| formula | space group | expt. | method | volume [Å³/atom] |
|---|---|---|---|---|
| strontium cobalt tungstate | C2/m | Sr2CoWO6 (P21/c): volume = 12.39 Å³/atom (diffraction) | r2SCAN+U | 12.5 |
| InLi5S4 | P21/m | - | r2SCANh | 17.8 |
| GaIn2P3 | P-4m2 | - | hybrid DFT (HSE06) | 23.8 |
| Sc4Se3Te3 | C2/m | - | r2SCAN+D3(BJ) | 26.8 |
| TiZr4 | R-3m | - | r2SCAN+SOC | 21.8 |
| Zr2Pt2Se7Te | P3m1 | - | r2SCAN+D3(BJ) | 24.0 |
| C16F8I2 | P21/c | volume = 15.33 Å³/atom (123 K, diffraction) | r2SCAN+D3(BJ)-ATM | 15.1 |
| Br6HgTi2 | C2/m | - | r2SCAN+U+rVV10 | 35.4 |
| AlInTe4Zn | I-4 | - | r2SCAN+rVV10 | 31.8 |
| Fe2IrO6 | Pnnm | - | r2SCAN+U | 11.2 |
| B10Ba2O17 | P-1 | volume = 10.64 Å³/atom (296 K, diffraction) | optB86b-vdW | 10.6 |
| Ag2CuSc2 | I4/mmm | - | DFT (r2SCAN) | 18.0 |